Computed values

Formula, Symmetry, Method, Minimum direct band gap (evGW0) [eV], lab value
BeO, P42/mnm, evGW0 from r2SCAN, 11.11, "BeO (wurtzite, P63mc): band gap 10.6 eV"